DFT results

In experiments on CeIrGe (Pnma), the volume is 19.52 Å³/atom (diffraction). r2SCAN gives CeIrGe (space group Pnma) a volume of 19.7 Å³/atom.
Experimentally, FeHoO3 (Pnma) has an ordered moment of 4.6 μB (for Fe, neutron diffraction). LDA predicts that orthorhombic FeHoO3 (remark: 4f moments left out) has a spin moment of Fe of 0.80 μB.
r2SCAN+rVV10 gives AlGaZnS4 (space group I-4) a density of 3.35 g/cm³, an energy above competing phases of 12 meV/atom and a cohesive energy of 4.01 eV/atom.
PBE0 gives a pair made of a B-on-Mg substitution and a Ga-on-Mg substitution (B_Mg–Ga_Mg) in rock salt MgO (remark: B_Mg–Ga_Mg(-3) has rearranged away from the named sites; the host may rearrange around B_Mg–Ga_Mg(-3); some electrons of B_Mg–Ga_Mg(-3) may be the host's own; some electrons of B_Mg(-2) may be the host's own) a binding energy (positive if they attract) (B_Mg(-2) + Ga_Mg(-1) → B_Mg–Ga_Mg(-3)) of 1.59 eV.
r2SCAN+rVV10 gives Bi5Sr (space group Cmmm) a reflectance (450 nm) of 72 %, a reflectance (550 nm) of 73 %, a reflectance (633 nm) of 71 % and a reflectance (650 nm) of 71 %.
r2SCAN+rVV10 predicts that R-3c AlF3(10-14) on Pm-3m SrTiO3(110) has a work of separation of 1.76 J/m², a shortest distance across of 1.81 Å and an interface dipole of 3.88 eV.
r2SCAN predicts that Pt3PdSr2Ge4 (space group P-4m2) has a bulk modulus of 108 GPa.
r2SCAN+rVV10 predicts that AgY5Te4 (space group I4/m) (remark: metallic, and in good metals electrons carry most of the heat) has a bulk over shear modulus of 1.90, a longitudinal sound speed of 4.19 km/s, a transverse sound speed of 2.33 km/s, a mean sound speed of 2.60 km/s, a Debye temperature of 253 K and a minimum lattice thermal conductivity of 0.53 W/(m K).